Computed values

compound, space group, case, measured, theory, remark, atomic volume [Å^3/atom]
Cs2VMnF6, Fm-3m, -, -, HSE06, -, 16.1
Ba3Cr2O8, Cc, -, "Ba3Cr2O8 (R-3m): volume = 15.68 Å³/atom (296 K, diffraction)", r2SCAN+U, -, 15.7
Ni2Pd2In5Bi, P3m1, -, -, r2SCAN+rVV10, -, 19.4
CaHf(AsO4)2, C2/m, -, -, r2SCAN+rVV10, -, 13.7
RhAlF6, R-3, -, -, HISS, -, 11.6
Cu2Ag5Au4, P2/m, -, -, r2SCAN, -, 16.7
KGeNbO5, C2/c, -, -, r2SCAN, -, 13.8
YMgNi2, Amm2, -, -, r2SCAN, -, 17.8
K4InI4Br, Cm, -, -, PET-MAD-S 1.6+D3(BJ) (machine-learned potential), -, 41.0
Al4SbAs3, P2_1, -, -, MS1, -, 22.6
YW4B, P2_1/m, -, -, r2SCAN, -, 16.6
ZrFe4Ag, F-43m, -, -, r2SCAN, -, 14.3
HfZr2CrC4, P1, Cm order, -, r2SCAN, -, 12.0
ZrHfS3Te, P3m1, -0.5% biaxial strain in the (0001) plane, -, LDA, -, 23.0
MoMnIrGe, F-43m, -1% uniaxial strain along [001], -, PBEsol, doubtful, 13.6
Co3Cu2Al9, P6_3/mmc, -, -, r2SCAN, -, 13.6
Li6Au5Zn, C2/m, -, -, r2SCAN, -, 14.8
RbSr3N8, P4/nmm, -, -, r2SCAN+rVV10, -, 16.3
Li4CoGa2, R-3m, no spin, -, r2SCAN, -, 13.9
MgInAlTe4, I-4, -, -, r2SCAN+rVV10, -, 33.5
K2TlUBr8, P2/m, -, -, r2SCAN+U, -, 39.3
Rb2LiSb, F-43m, -, -, r2SCAN, -, 34.3
HfAg5, C2/m, -, -, r2SCAN, -, 17.9
TaSiGe, P3_112, -0.8% uniaxial strain along [0001], -, PBEsol, -, 15.0